Calculated properties

With r2SCAN+rVV10, we obtain for Bi6PdBa2 (space group #164) a width of hyperbolic range of 0.00 eV and a mean interband ε2 from 800 to 2500 nm of 50. Calculations on BaInO3 (space group Pm-3m) with DFT-r2SCAN yield a shear modulus of 46.0 GPa, a Young's modulus of 122 GPa, a Poisson ratio of 0.33, a density of 6.58 g/cm³, a hydrostatic bulk modulus of 118 GPa and a universal anisotropy index of 0.97. Calculations on GeAs (space group #58) with DFT-HSE06 yield a calculated band gap of 1.28 eV. Experiment gives GeAs (monoclinic layered, C2/m) a band gap of 0.8 eV (single crystal, 77 K, scanning tunnelling spectroscopy). Calculations on Zn2CdMg2Te5 (space group #119) with MS-PBEl yield a volume of 32.4 Å³ per atom. With SCAN, we obtain for Ni2CoTa (space group #38) a reflectance at 589 nm of 59.55 %, a refractive index at 589 nm of 4.705, an extinction coefficient at 589 nm of 3.740, a refractive index at 193 nm of 1.308 and an extinction coefficient at 193 nm of 2.604. Calculations on the (111) surface of Y2MnSe4 (space group Fd-3m) (ending in half a plane of Y over Mn, from the bulk band edges) with DFT-HSE06 yield a surface electron affinity of 3.35 eV. With DFT-HSE06, we obtain for Ru 3d5/2 core-level photoemission in RuY3O7 (space group #20) a binding energy from the valence band top of 280.50 eV. With r2SCAN+rVV10, we obtain for CuTe2 (space group #12) a volume of 23.9 Å³ per atom.